ScAlN2 (R3m) by PBEsol -> effective mass of electrons 1.79 m₀
CoMoTeO6 (P21212) by r2SCAN+U+rVV10 -> formation energy -1.5 eV/atom
K2CdGe2F12 (R3m), gap: G0W0 by the Bethe-Salpeter equation (on r2SCAN's bands) -> lowest singlet exciton binding energy from the Bethe–Salpeter equation 1.543 eV, energy of the first bright exciton relative to the lowest singlet exciton 573 meV, energy difference ΔE between the first non-dark singlet state and the lowest singlet state 528 meV, singlet–triplet exchange splitting of the lowest exciton 157.3 meV
CaCdZnP2 (P21/m) by G0W0 with spin-orbit coupling -> calculated band-gap energy 1.6 eV
KScSeS (R-3m) by r2SCAN+rVV10 -> large-polaron mass m_pol (electrons) 1.139 m₀, dimensionless Fröhlich parameter α (electrons) 1.83, large electron polaron binding energy 70.4 meV, Fröhlich coupling constant for holes 1.76, binding energy of the large hole polaron 66.3 meV, total (electronic + ionic) dielectric constant used for polaron modeling 13.1
PdAu2CdZn4 (R-3m) by PET-OMat-S (machine-learned potential) -> lowest zone-centre optic mode frequency (negative when imaginary) 17.82 cm⁻¹
SiO2 (Fd-3m) by PBE -> formation energy -2.8 eV/atom [lab value: formation enthalpy -209.3 kcal/mol (β-cristobalite, 298 K)]
Cs4CrAgAs3 (Pm) by r2SCAN+rVV10 -> formation energy -0.5 eV/atom
Sc2O3 (R-3c) by r2SCAN+U -> volume 12 Å^3/atom [lab value: Sc2O3 (Ia-3): volume 11.96 Å³/atom (diffraction)]
Ra2TiPoO6 (I4mm) by r2SCANh -> net magnetic moment μ 0.0 μB/atom
YbHg3 (P63/mmc) by PBEsol -> 300 K nanowire resistivity for a square cross section 8 nm on a side 30.7 μΩ·cm
MgIn2Po4 (Imma) by r2SCAN+rVV10 -> formation energy -0.3 eV/atom
In2S3 (R-3c) by r2SCAN -> high-frequency dielectric constant 7.83 [lab value: In2S3 (I41/amd): electronic permittivity 6.5]
MgGaI3 (R-3) by an optimally tuned hybrid (PBE-based, with a spin-orbit correction) -> min. direct gap minus Eg (optimally tuned hybrid DFT) 0.27 eV
Cu3Zn(OH)6Cl2 (P-3m1) by r2SCAN+rVV10 -> density 3.72 g cm⁻³, energy above the convex hull of competing phases 6 meV/atom, atomisation energy per atom 3.71 eV/atom
Na4Al3Ge3O12I (P-43n) by r2SCAN -> hydrostatic piezoelectric coefficient dh 0.0 pC/N, largest shear piezoelectric strain constant 8.2 pC/N, maximum thickness-shear mode (TSM) coupling k² 4.2 %
PdCuSn2 (P-3m1) by MACE-MPA-0 (machine-learned potential) -> lowest zone-centre optic mode frequency (negative when imaginary) 103.7 cm⁻¹
TaS3 (P21/m) by r2SCAN+rVV10 -> volume 19 Å^3/atom [lab value: TaS3 (C2/m): volume 19.46 Å³/atom (293 K, diffraction)]
Ba2HfSnO6 (Fm-3m) by a calculation of effective masses (r2SCAN on HSE06's structure, without spin-orbit coupling) -> smallest principal effective mass of holes 2.02 m₀, largest principal effective mass of holes 2.02 m₀, energy separation between the highest and second-highest valence bands at the VBM k-point 0.00 eV, minimum energy separation to the next conduction band for states near the CBM 0.46 eV, closest approach in energy of the top valence band to the next lower band around the VBM 0.00 eV, splitting between the spin-up and spin-down conduction band minima 0.00 eV
NaLi3BaTe3 (Pmm2) by PBEsol -> volume 27 Å^3/atom
V5NiGe2 (I4/mcm) by PBEsol -> formation energy -0.4 eV/atom
Ti2Sn (P21/m) by r2SCAN -> largest atomic magnetic moment 0.77 Bohr magnetons, magnetic polarization J 0.00 T, abs((N_↑ − N_↓)/(N_↑ + N_↓)) at EF 0.0 %
Rb2CuVS4 (F222) by r2SCAN+rVV10 -> formation energy -1.2 eV/atom
InTe (Fm-3m) by r2SCAN -> net magnetic moment μ 0.0 μB/atom